DFT results

ZnSiO3 ilmenite / r2SCAN / volume per atom: 9.0 Å^3/atom; vs experiment: ZnSiO3 (C2/c): volume 11.05 Å³/atom (diffraction)
RbAg2BrCl2 (P21/m) / r2SCAN+rVV10 / volume per atom: 27.5 Å^3/atom